First-principles data

compound, symmetry, case, theory, remark, result, observed
MgAsS₃, "C2/m, no. 12", -, r2SCAN+rVV10, -, specific isochoric heat capacity cv at T = 298 K 0.565 J/g·K, -
Al₃CuPN₅, "P4̄2₁m, no. 113", -, r2SCAN, -, G 124 GPa; modulus of elasticity in tension 312 GPa, -
CsC₂O₂, "C2/m, no. 12", -, AM05, doubtful: it includes the strain energy of another functional's geometry, E_f -1.06 eV atom⁻¹, -
Ni4Pt5, I4/mmm, -, r2SCAN, -, real part of the relative permittivity at 633 nm -19; imaginary dielectric function ε2(633 nm) 23, -
SnNaP(101̄0) surface, "P6₃mc, no. 186", -, r2SCAN+rVV10, -, surface energy 0.72 J/m2, -
BiAg₃Te₄, "C2/m, no. 12", -, r2SCAN+rVV10, has imaginary modes; without LO-TO splitting, highest phonon wavenumber at q = 0 (without LO–TO splitting) 160 cm⁻¹, -
ZrInCuS₃, "Cmcm, no. 63", -, r2SCAN, -, frequency ω of the strongest infrared-active mode 148 cm⁻¹; intensity of the strongest infrared line 1484 km/mol; total infrared intensity 4136 km/mol; max. polar LO freq. 328 cm⁻¹, -
Au₃Lu₃Sb₄, "I4̄3d, no. 220", 600 K, r2SCAN, -, 50% thermal conductivity accumulation frequency 24 cm⁻¹; 90% thermal conductivity accumulation frequency 70 cm⁻¹, -
CuSrSb, "P6̄m2, no. 187", -, r2SCAN+rVV10, -, volume-specific absorption cross-section σ_abs/V of a small sphere in H₂O (400–700 nm) 12 μm²/μm³; volume-specific absorption cross-section σ_abs/V of a small sphere in H₂O (700–1350 nm) 0.35 μm²/μm³, -
L12 Pd₃La, -, -, r2SCAN, -, E_f -0.82 eV atom⁻¹, -
Cu₅AgNi₂, "C2/m, no. 12", (010) in-plane biaxial strain of -2%, PBEsol, -, distance from Cu to its farthest first-shell neighbor 2.623 Å; perpendicular strain ε⊥ along the (010) normal 2.113 %, -
NaO₂, "Pbca, no. 61", -, r2SCAN, -, average volume per atom 12.7 Å³/atom, NaO2 (Pnnm): volume 13.53 Å³/atom (diffraction)
Cr₄TiSc, "I4̄m2, no. 119", -, r2SCAN + SOC, -, magnetocrystalline anisotropy K -0.38 MJ/m³; magnetic anisotropy energy (MAE) -0.055 meV per magnetic atom, -
ordered YIn₁.₅Ga₁.₅N₄, "P3m1, no. 156", -, PET-OMAD-S (machine-learned potential), -, lowest optical-branch frequency at the BZ center (negative for an imaginary mode) 29.84 cm⁻¹; average lattice thermal conductivity at 300 K 20.82 W/m-K; lattice thermal conductivity perpendicular to the c axis at 300 K 26.53 W/m-K; lattice thermal conductivity κL along c at 300 K 9.399 W/m-K; average κL at 300 K (isotopically pure) 21.17 W/m-K, -
Al₇Pt₄Y₃, "C2/m, no. 12", -, r2SCAN, -, elastic stiffness C46 -1.5 GPa, -
CuPdV₃, "I4mm, no. 107", (001) in-plane biaxial strain of +3%, PBEsol, -, D(E) averaged from about 0.2 eV below to about 0.2 eV above EF 0.878 states/eV per atom; E_strained − E_unstrained 16.75 meV atom⁻¹; ⟨σ∥⟩ (tension positive) 6.978 GPa, -